Simulation summary

According to r2SCAN meta-GGA, CsKSiO3 (space group P-1) has a density-of-states mass of conduction electrons of 0.44 mₑ, an effective DOS N_c (T = 300 K) of 7.2e+18 cm^-3, an energy offset of the second conduction band from the first of 1.54 eV, a hole eff. mass of 8.9 mₑ, a m_dh* of 9.9 mₑ and an effective density of states in the valence band at 300 K of 7.8e+20 cm^-3.
According to r2SCAN meta-GGA, PbMg2S3 (space group P3m1) has an enthalpy of formation of -1.21 eV atom⁻¹.
According to r2SCAN+rVV10, Hg4TeS3 (space group R3m) has a bulk elastic modulus of 54 GPa.
According to HSE06 hybrid DFT, a neutral V_Cd center in Mg3Cd2ZnTe6 (space group P-4m2) (calculated in a cell of 48 atoms) has a computed energy of the lowest unoccupied state relative to the highest occupied state of 0.000 eV.
At the r2SCAN+SOC level, Hf2AuB2 (space group Cmmm) shows an enthalpy of formation of -0.81 eV atom⁻¹.
At the r2SCAN+rVV10 level, PdPtBi4 (space group P4/mmm) shows an avg. Bader vol. (Pd) of 21.1 Å³, an avg. Bader vol. (Pt) of 24.3 Å³ and an avg. Bader vol. (Bi) of 27.5 Å³.
At the r2SCAN meta-GGA level, Ca3Ta2O8 (space group I4_1/a) (T/K = 300) shows an a-axis lattice thermal conductivity of 1.9 W/m·K, a LTC along the b-axis of 1.9 W/m·K and a phonon thermal conductivity parallel to c of 2.1 W/m·K.
At the DFT (PBEsol) level, a neutral Sr vacancy in SrPt3Si2 (space group P63/mmc) (36-atom cell, from the pure elements) shows a defect formation enthalpy ΔH_f of 3.98 eV.
When PtAl (P213) is measured, the density is 12.8 g/cm³ (X-ray). According to r2SCAN meta-GGA, β-PtAl has a density ρ of 12.79 g/cm3, a decomposition energy (negative if stable) of 126 meV per atom, an E_coh of 5.62 eV atom⁻¹ and a DOS at the Fermi level of 0.31 per eV per atom.
According to r2SCAN meta-GGA, Th(AsO4)F (space group C2/m) (T/K = 300) has a median mean free path of heat-carrying phonons of 20 nm and a median group velocity v_g of the heat carriers of 2.5 km s⁻¹.
According to r2SCAN meta-GGA, Cu5Ge2 (space group R-3m) has a λ_dip (reflectance) of 510 nm and a dip reflectance of 14 %.
At the r2SCAN meta-GGA level, Sc2Mo2C3 (space group C2/m) shows a scandium electric field gradient (V_zz) of -3.36 ×10²¹ V/m², a quadrupole asymmetry parameter for scandium of 0.46, a magnitude of C_Q(Sc) of 17.9 MHz, a frequency of the uppermost Sc NQR line of 3.75 MHz, a molybdenum electric field gradient (V_zz) of -11.3 ×10²¹ V/m² and a quadrupole asymmetry parameter for molybdenum of 0.30.
When C10H18Br2N4S2Sn (P-1) is measured, the volume is 11.75 Å³/atom (293 K, diffraction). At the rVV10 level, C10H18Br2N4S2Sn (space group P-1) shows a volume per atom of 11.3 A^3/atom.
At the Boltzmann equation in r2SCAN+U level, SrBiMnFeO6 (space group R3) (remark: without scattering by spins) shows a r2SCAN+U Boltzmann-transport phonon thermal conductivity anisotropy factor (highest/lowest direction) at T = 300 K of 1.05, a r2SCAN+U BTE phonon thermal conductivity κ_ph in the direction of poorest heat conduction at 300 K of 2.78 W/m·K and a r2SCAN+U direction-averaged lattice thermal conductivity κ_L at 300 K of 2.82 W/m·K.
At the r2SCAN+rVV10 level, CuInGa4Se8 (space group P-42m) shows a convex hull distance ΔE_hull of 8 meV per atom, an E_coh of 3.54 eV atom⁻¹ and a density ρ of 5.35 g/cm3.
According to r2SCAN+rVV10 with HSE06 band edges, Ge on As's site in Ba(AsF6)2 (space group P1) (site 1a at 0.9 0.67 0.74) (remark: further charges may be stable) has an emission linewidth at 300 K for electron capture by the 0 charge state of 1.02 eV.